First-principles data

MS2 run on intermetallic YGa2 (P6/mmm, no. 191) finished: V/N = 20.5 A^3/atom; vs measured: volume = 21.05 Å³/atom (diffraction)
HSE06 run on stannite Cu2HgGeS4 (I-42m) finished: V/N = 20.2 A^3/atom; vs measured: volume = 19.84 Å³/atom (diffraction)
r2SCAN run on intermetallic Zn2Ga (Pnma, no. 62) finished: V/N = 15.9 A^3/atom
rev-vdW-DF2 run on intermetallic CuGaSn (F-43m, no. 216) finished: V/N = 19.5 A^3/atom
LDA run on intermetallic Ti4MnAg3 (P4/mmm, no. 123) (remark: doubtful) finished: V/N = 15.1 A^3/atom
OFR2 run on barium copper arsenide (BaCu2As2) (P4/nmm, no. 129) finished: V/N = 19.4 A^3/atom
rVV10 run on La4Ni3O10 (Cmce) finished: V/N = 12.6 A^3/atom; vs measured: volume = 12.16 Å³/atom (diffraction)
MACE-MPA-0 (machine-learned potential) run on UGa (P-6m2) finished: V/N = 19.1 A^3/atom; vs measured: UGa (Cmcm): volume = 21.03 Å³/atom (diffraction)
LDA run on BaCaOTe (P63mc) finished: V/N = 28.8 A^3/atom
r2SCAN+rVV10 run on Mg2CdZn2Te5 (C2) finished: V/N = 31.4 A^3/atom
PBEsol run on gray selenium (Se) finished: V/N = 24.1 A^3/atom; vs measured: volume = 27.26 Å³/atom (diffraction)
r2SCAN run on intermetallic Y2ZrIr3 (P4/mmm, no. 123) finished: V/N = 19.3 A^3/atom
r2SCAN+rVV10 run on CsHoSiS4 (P212121, no. 19) finished: V/N = 26.2 A^3/atom; vs measured: volume = 26.58 Å³/atom (diffraction)
r2SCAN run on Gd2NF3 (Ibam, no. 72) finished: V/N = 15.5 A^3/atom
optB86b-vdW run on K2VSbSe2S3 (P21/m, no. 11) finished: V/N = 28.8 A^3/atom
r2SCAN run on lutetium zinc tungsten nitride (LuZn3WN5) (Ima2, no. 46) finished: V/N = 12.4 A^3/atom
r2SCAN run on thulium nickel germanide (TmNi6Ge6) (Immm, no. 71) finished: V/N = 13.5 A^3/atom
r2SCAN run on YPd7Au4 (P-1) finished: V/N = 16.5 A^3/atom
r2SCAN run on intermetallic Ca5Sn3 (I4/mcm, no. 140) finished: V/N = 30.7 A^3/atom
r2SCAN run on intermetallic Zn6Ga8Al (P-31m, no. 162) finished: V/N = 17.7 A^3/atom
PBEsol run on Pb5Ge4Si7 (Pm, no. 6) finished: V/N = 25.6 A^3/atom
r2SCAN run on Mo3ReBe8 (P3m1) finished: V/N = 10.2 A^3/atom
r2SCAN-L run on BaRu2SbP (I4mm) finished: V/N = 22.6 A^3/atom
r2SCAN+U run on silver iron aluminum oxide (Ag2FeAlO4) (P-3m1, no. 164) finished: V/N = 11.7 A^3/atom